formula  space group  case  method  remark  result  experimental value
CuInTe2  I-42d  on the r2SCAN+rVV10 structure  DFT-HSE06  -  calculated bandgap energy 0.98 eV  band gap = 1.06 eV
hexagonal Li3P  -  for T = 300 K  DFT-r2SCAN  -  upper cut-off frequency enclosing 50% of the integrated spectral thermal conductivity κ(ω) 104 cm⁻¹; upper cut-off frequency enclosing 90% of the integrated spectral thermal conductivity κ(ω) 230 cm⁻¹  -
monoclinic TiGeO4(110)  C2/m  t_film = 7.0 Å  HISS  -  surface electron affinity (EA) 4.08 eV  -
monoclinic Li4TlSbO6  C2/m  -  DFT-r2SCAN  -  r²SCAN energy gap without spin-orbit interaction 1.93 eV  -
BaLuGaO2S2  Pnma  -  an estimate of Ce³⁺'s light (r2SCAN+U ΔSCF and a learned potential's force constants)  -  estimated Stokes shift of the Ce³⁺ emission 0.37 eV; est. emission FWHM per band (Ce³⁺ doublet, 300 K) 260 meV  -
orthorhombic Ti4Ir3Pd  Pmma  -  DFT-r2SCAN  -  Vzz at the Pd nucleus 5.49 ×10²¹ V/m²; Pd quadrupolar asymmetry parameter ηQ 0.13; Pd NQCC (absolute value) 87.6 MHz; highest Pd NQR frequency 26.2 MHz  -
tetragonal ZrPt9Ga2  P4/mmm  -  DFT-r2SCAN  -  resistivity–mean free path product along the worst axis 17.5 ×10⁻¹⁶ Ω m²  -
cubic TaMoNiAl  F-43m  uniaxial strain ∥ [001]: +1.5%  DFT-HSE06  -  calculated bandgap energy 0.00 eV  -
C6H5O7PSSn2  P-1  -  r2SCAN+rVV10  -  E_f -0.85 eV per atom  -
Ti2VSn  Ama2  -  DFT-r2SCAN  -  V spin moment magnitude (with SOC) 1.80 Bohr magnetons  -
Sr2In3Sn  Cm  -  DFT-r2SCAN  -  V/N 30.3 Å³/atom  -
trigonal In4Ga2Se5S  P3m1  V_In[0] center (site 2 of 4), 36-atom supercell, referenced to the pure elements  SevenNet-0 (machine-learned potential)  doubtful: it includes the strain energy of another functional's geometry  defect formation enthalpy ΔHf 1.58 eV  -